First-principles data

## TaS<sub>8</sub> (P1, No. 1)
r2SCAN+rVV10 results
atomic volume: 25.1 Å³ per atom

## PuAsS (P4/nmm)
r2SCAN meta-GGA results
maximum local moment m<sub>max</sub>: 4.70 μ_B
saturation magnetisation μ_0M_s: 0.00 T
absolute DOS spin polarization at E<sub>F</sub>: 0.0 %
E(lowest non-FM order) − E(FM): -15 meV per magnetic atom

## Mg<sub>4</sub>Ag<sub>3</sub>Bi (P4/mmm, No. 123)
r2SCAN meta-GGA results
atomic volume: 20.1 Å³ per atom

## rutile-type RuO<sub>2</sub>, keeping the RhO<sub>2</sub> lattice
DFT (PBEsol) results
300 K lattice-scattering resistivity in the basal plane: 40.71 μΩ cm
300 K lattice-scattering resistivity along c: 42.09 μΩ cm
λ: 1.030
conduction-electron mean free path at room temperature: 4.306 nm
experimental value: unstrained RuO2 (P42/mnm): resistivity 50 μΩ cm (approximate value), resistivity 36 μΩ cm (along c, 295 K, AC four-probe)

## SrHfP<sub>2</sub> (R-3m, No. 166)
r2SCAN meta-GGA results
magnetic moment per atom: 0.00 μ_B/atom

## Li<sub>8</sub>B<sub>7</sub> (P-6m2, No. 187)
DFT (PBE) results
calculated density: 1.43 g cm⁻³
signed distance to the hull of all other phases (positive above): -35 meV/atom
E<sub>coh</sub>: 3.97 eV/atom
N(E<sub>F</sub>): 0.09 per eV per atom

## CoAsS (P2<sub>1</sub>3, No. 198)
PET-OMAD-S (machine-learned potential) results
bulk modulus B<sub>0</sub>: 146 GPa

## AgCuPdSn (F-43m, No. 216)
DFT (PBE) results
computed band-gap energy: 0.00 eV